| Formula | Space group | Case | Functional | Calculated E_gap [eV] | lab value |
|---|---|---|---|---|---|
| Rb2Cu2TiS4 | P42/mcm | - | DD-r2SCANH with spin-orbit coupling | 3.11 | band gap 2.19 eV (optical absorption) |
| Y2Bi2Se3Te3 | Cm | - | LDA | 0.88 | - |
| rhombohedral KNbO3 | - | uniaxial [0001] strain of +0.5% | HSE06@PBE | 4.02 | - |
| Ti5CN4 | I4/m, no. 87 | - | r2SCAN | 0.00 | - |
| K2Li2TiSe4 | C222, no. 21 | - | HSE06 | 2.53 | - |
| Li2PdO2 | Immm, no. 71 | uniaxial [010] strain of -2.25% | PBE | 1.10 | - |
| HgZn5S6 | Pm, no. 6 | - | rSCAN | 1.77 | - |
| Rb3NbTe4 | Cmc21, no. 36 | - | HSE06 | 1.83 | - |
| HgFeF5 | Immm, no. 71 | - | r2SCAN | 2.04 | - |
| HfF2I2 | P2/m, no. 10 | using the HfF2Br2 cell parameters | HSE06@PBE | 2.65 | - |
| Au2PdIn | P4/mmm, no. 123 | - | rSCAN | 0.00 | - |
| Li2CeBr2Cl4 | C2/m, no. 12 | - | DD-r2SCANH with spin-orbit coupling | 2.99 | - |